Simulation summary

With r2SCAN+U, we obtain for Na₄Sc₃CrO₈ (space group R3̄m) a largest on-site spin moment (sphere-integrated) of 2.50 μ_B. Calculations on SrCuUS₄ (space group P2₁/m) with DFT (r2SCAN) yield a largest on-site spin moment (sphere-integrated) of 1.93 μ_B. Calculations on VMoN₂ (space group P6₃/mmc) with DFT (r2SCAN) yield a largest on-site spin moment (sphere-integrated) of 1.22 μ_B. Calculations on NiPt12Zn3 (space group P4/mmm) with DFT (r2SCAN) yield a largest on-site spin moment (sphere-integrated) of 0.99 μ_B. With DFT (r2SCAN), we obtain for Mn3Rh2Pt (space group P-3m1) a largest on-site spin moment (sphere-integrated) of 3.98 μ_B. Calculations on Ti3Pt2Zn2 (space group Cmmm) with DFT (r2SCAN) yield a largest on-site spin moment (sphere-integrated) of 0.72 μ_B. Calculations on chromium(III) nitride (CrN) (space group Pmmn) with DFT (r2SCAN) yield a largest on-site spin moment (sphere-integrated) of 1.83 μ_B and an energy by which the best altermagnetic configuration is favored over the best non-altermagnetic one of -99 meV per magnetic atom. When CrN (orthorhombic antiferromagnetic, Pnma) is measured, the ordered moment is 2.36 μB (for Cr, neutron diffraction). Calculations on BaZnF6 (space group R-3m) with DFT (r2SCAN) yield a largest on-site spin moment (sphere-integrated) of 0.44 μ_B. With r2SCAN+U, we obtain for Bi3Cu2Sb3O14 (space group C2/m) a largest on-site spin moment (sphere-integrated) of 0.76 μ_B. With DFT (r2SCAN), we obtain for MoCrMn4 (space group F-43m) a largest on-site spin moment (sphere-integrated) of 3.06 μ_B. Calculations on Mg₂CrWO₆ (space group P1) with r2SCAN+U yield a largest on-site spin moment (sphere-integrated) of 2.45 μ_B. Calculations on MnInGaO₄ (space group Imma) with r2SCAN+U yield a largest on-site spin moment (sphere-integrated) of 4.24 μ_B and an energy by which the best altermagnetic configuration is favored over the best non-altermagnetic one of -4.4 meV per magnetic atom. With DFT (r2SCAN), we obtain for Zr5FeZn2 (space group Pbam) a largest on-site spin moment (sphere-integrated) of 0.62 μ_B and an energy by which the best altermagnetic configuration is favored over the best non-altermagnetic one of -7.3 meV per magnetic atom. With r2SCAN+rVV10, we obtain for CsCuPaSe3 (space group Cmcm) a largest on-site spin moment (sphere-integrated) of 0.97 μ_B. Calculations on Ti₆AlBi (space group Amm2) with DFT (r2SCAN) yield a largest on-site spin moment (sphere-integrated) of 0.79 μ_B. Calculations on Sr₂CoN₂ (space group I4/mmm) with DFT (r2SCAN) yield a largest on-site spin moment (sphere-integrated) of 2.06 μ_B.